First-principles data

Formula  Space group  System  Method  Remark  Result  experiment
ullmannite-type IrBiSe(110) surface  -  top layer a half-occupied layer of Se, then Ir  r2SCAN meta-GGA  -  surface formation energy 1.17 J/m2  -
monoclinic Li5NaF6  C2/m  -  r2SCAN meta-GGA  -  formation energy -3.10 eV/atom  -
TiO2(101) (I41/amd) contacted by Ag(111) (Fm-3m)  -  -  r²SCAN+rVV10 with HSE06 band edges  this method failed a lab check: a barrier's change between two metals on one substrate  Φ_Bn 0.15 eV; Φ_Bp 3.44 eV  Ag on TiO2: Schottky barrier for electrons 0.9 eV (approximate, after annealing in air at 250 C for 1 h, I-V)
orthorhombic ordered Mg0.875Zn0.125O  Pmmm  -  DFT (PBEsol)  -  formation energy -2.65 eV/atom  -
orthorhombic Ga2Co3B2  Cmmm  -  DFT (PBEsol)  -  bulk modulus B 203 GPa  -
tetragonal CrSr2O3Cl  P4/nmm  -  HSE06 hybrid DFT  -  integrated molar absorption coefficient of the strongest IR line at the HSE06 level 1409 km/mol per formula unit; volume-normalised total infrared band strength at the HSE06 level 40.54 km/mol per Å³; relative contribution of the most intense peak to the total infrared intensity at the HSE06 level 32 %; HSE06 maximum zone-center phonon frequency without the non-analytical term correction 678 1/cm  -
orthorhombic Ti2ZrHfAs2  Cmcm  -  v2-sregTM  -  calculated bandgap energy 0.00 eV  -
polar orthorhombic ZrO2  -  Y-on-Zr substitution (Y_Zr)  r²SCAN with HSE06 band edges  -  spectral width of the emission at T = 300 K (e⁻ capture, initial q = 0) 0.64 eV  -
Zr2O(PO4)2  Cmce  holes  HSE06+SOC  -  (S²σ/τ)_max at T = 300 K 9.4 ×10¹⁰ W/(m K² s); (S²σ/τ)_max at T = 600 K 18 ×10¹⁰ W/(m K² s); (S²σ/τ)_max at T = 900 K 21 ×10¹⁰ W/(m K² s)  -
B2 RuTi  Pm-3m  As-on-Ti substitution (As_Ti), 1 in 16  r²SCAN+SOC  -  average DOS within approximately ±0.4 eV of the Fermi level 0.253 states/eV per atom  -
cubic SnPuRa2O6  Fm-3m  -  r2SCAN meta-GGA  -  net magnetization 0.00 μB/atom  -
orthorhombic InB3N4  Amm2  -0.75% biaxial strain in the (010) plane  TPSS  -  electron effective mass m* 0.28 m_e  -
tetragonal KRbO  P42/mmc  -  r2SCAN meta-GGA  without LO-TO splitting  highest optical phonon frequency at Γ 299 1/cm  -
SrHfO3  C2/m  -  r2SCAN meta-GGA  -  softest optical mode frequency at q = 0 (negative if unstable) 93.25 1/cm; average lattice thermal conductivity at 300 K 6.850 W/m·K; orientation-averaged phonon thermal conductivity at 300 K for isotopically pure material 6.866 W/m·K  SrHfO3 (Pnma): thermal conductivity 5.125 W/(m K) (polycrystal, 300 K)
triclinic Si2MoWO10  P-1  -  SevenNet-0 (machine-learned potential)  -  Voigt–Reuss–Hill shear modulus 41.97 GPa; VRH Young's modulus 104.6 GPa; maximum zone-centre phonon frequency ω_max of the modelled cell 1073 1/cm; isotropic Poisson ratio (VRH) 0.246; polycrystalline P-wave velocity 5.307 km/s; polycrystalline transverse sound velocity 3.078 km/s  -
TlAgFeBr4  I-4  -  r²SCAN+U+rVV10  -  electric field gradient (EFG) V_zz at thallium nuclei 6.46 ×10²¹ V/m²; thallium electric field gradient (EFG) asymmetry parameter 0.00; electric field gradient (EFG) V_zz at silver nuclei 5.21 ×10²¹ V/m²; silver electric field gradient (EFG) asymmetry parameter 0.00; electric field gradient (EFG) V_zz at iron nuclei 28.6 ×10²¹ V/m²; iron electric field gradient (EFG) asymmetry parameter 0.00  -
orthorhombic Sn2Cs2Br4ClI  Amm2  -  DFT (PBEsol)  -  formation energy -1.35 eV/atom  -
hexagonal NiYP  P63/mmc  -  r2SCAN meta-GGA  -  electric field gradient (EFG) V_zz at nickel nuclei 4.86 ×10²¹ V/m²; nickel electric field gradient (EFG) asymmetry parameter 0.00; unsigned quadrupole coupling constant (QCC) of Ni 19.0 MHz; maximum nickel nuclear quadrupole resonance (NQR) frequency 9.52 MHz; electric field gradient (EFG) V_zz at phosphorus nuclei -0.19 ×10²¹ V/m²; phosphorus electric field gradient (EFG) asymmetry parameter 0.00  -
Cu2AlBSe4  I-4  B on Al's site, in the growth that favours it most  r²SCAN with HSE06 band edges  -  energy of formation for net charge 0 with the electron chemical potential at the VBM 0.46 eV; energy of formation for net charge -1 with the electron chemical potential at the VBM 3.10 eV; energy of formation for net charge -2 with the electron chemical potential at the VBM 5.22 eV  -
monoclinic NbGdO4  C2/c  N-on-O substitution (N_O) (3-fold site), 1 in 16  DFT (PBEsol)  -  length of lattice vector a 7.119 angstrom; unit-cell parameter b 11.05 angstrom; length of lattice vector c 5.105 angstrom; average distance from the impurity site to its closest neighbour 1.911 angstrom; relative change in volume per atom 0.796 %  -
Rb2Mn3S4  Ibam  -  r²SCAN+rVV10  -  electric field gradient (EFG) V_zz at rubidium nuclei 1.66 ×10²¹ V/m²; rubidium electric field gradient (EFG) asymmetry parameter 0.73; unsigned quadrupole coupling constant (QCC) of Rb 5.36 MHz; maximum rubidium nuclear quadrupole resonance (NQR) frequency 2.91 MHz; electric field gradient (EFG) V_zz at sulfur nuclei -2.59 ×10²¹ V/m²; sulfur electric field gradient (EFG) asymmetry parameter 0.28  -
AuVO4  Cc  -  r²SCAN+rVV10  -  mean Bader atomic volume of gold 17.9 Å³; mean Bader atomic volume of vanadium 7.8 Å³; mean Bader atomic volume of oxygen 15.7 Å³  -
monoclinic MnZn2Cl6  C2/c  -  r²SCAN+U+rVV10  -  ΔE_hull 19 meV atom⁻¹; crystal density 3.19 g/cm³  -
trigonal Ba3Si6O12N2(10-10) surface  P-3  top layer Si, then O, from the bulk band edges  r2SCAN meta-GGA  -  CBM depth below vacuum 0.85 eV  -